r²SCAN+U predicts that NaTl3Cu4Te2O12 [C2/m] has a n(Tl 6s) per atom summed over filled states of 1.8, a Tl 6s-band center vs. VBM (occupied states) of -3.39 eV, a n(Tl 6p) per atom summed over filled states of 0.7, a Tl 6p-band center vs. VBM (occupied states) of -3.14 eV, a n(Cu 3d) per atom summed over filled states of 9.2 and a Cu 3d-band center vs. VBM (occupied states) of -3.38 eV.
LAK predicts that LaAuGa3 [I4mm] has a V/N of 21.4 Å3/atom.
r2SCAN meta-GGA gives BaBi2Ga2O7 [C2] (600 K) a frequency ω at which the normalized cumulative κ_L of 100 nm grains reaches 50% of 35 1/cm and a frequency ω at which the normalized cumulative κ_L of 100 nm grains reaches 90% of 222 1/cm.
r²SCAN+rVV10 predicts that ZnC2O4N4H6 [Pc] has an elastic constant C46 of 1.4 GPa.
PET-OMat-S (machine-learned potential) predicts that BeZnPb2Sb3P [P1] has an enthalpy of formation of 0.07 eV per atom.
r2SCAN meta-GGA predicts that NbRuPdPt [Pmmm] has a real part of the dielectric function at 633 nm of 1.3 and an optical dielectric constant (imaginary part, 633 nm) of 44.
HSE06 hybrid DFT gives Cs2FeCr(CN)6 [Fm-3m] a computed direct gap E_g^dir of 1.86 eV.
r2SCAN meta-GGA predicts that Ca3Ni2P3 [Cmcm] has an enthalpy of formation of -1.00 eV per atom.
r2SCAN meta-GGA gives GaOF [P41212] (600 K) a median mean free path of heat-carrying phonons of 13 nm, a v_median of heat-carrying phonons of 2.9 km s⁻¹ and a median lifetime of heat-carrying phonons of 3.7 ps.
HSE06 hybrid DFT gives TiTaN [Pnma] a computed band gap with SOC of 0.00 eV.
r2SCAN meta-GGA predicts that the (101) surface of Zn2SiS4 [I-42m] has a surface ionization potential (IP) of 6.54 eV.
rSCAN predicts that hexagonal Li3Sb has a V/N of 19.9 Å3/atom. As measured, it has a volume of 19.88 Å³/atom (diffraction).
r2SCAN meta-GGA predicts that LiCu3MnS4 [P-43m] has a net spin moment of 0.33 μB/atom.
r2SCAN meta-GGA gives PbTh2N2 [I4/mmm] an electric field gradient (EFG) V_zz at lead nuclei of -86.4 ×10²¹ V/m², an asymmetry parameter η of the Pb EFG tensor of 0.00, an electric field gradient (EFG) V_zz at thorium nuclei of 22.4 ×10²¹ V/m², an asymmetry parameter η of the Th EFG tensor of 0.00, a size of the Th NMR quadrupolar coupling C_Q of 1685 MHz and a highest Th NQR frequency of 505 MHz.
r²SCAN+rVV10 predicts that CaAl2O4 [P21/m] has a lowest optical phonon frequency of 162 1/cm, a wavenumber of the highest vibrational mode at the Brillouin zone center with TO–LO splitting of 848 1/cm, a total hyperbolic bandwidth of 313 1/cm and a lowest polar phonon frequency of 162 1/cm.
r2SCAN meta-GGA predicts that BaCaAg2Zn2 [P-3m1] has an electric field gradient (EFG) V_zz at barium nuclei of -6.88 ×10²¹ V/m², an asymmetry parameter η of the Ba EFG tensor of 0.00, a size of the Ba NMR quadrupolar coupling C_Q of 39.2 MHz, a highest Ba NQR frequency of 19.6 MHz, an electric field gradient (EFG) V_zz at calcium nuclei of 0.86 ×10²¹ V/m² and an asymmetry parameter η of the Ca EFG tensor of 0.00.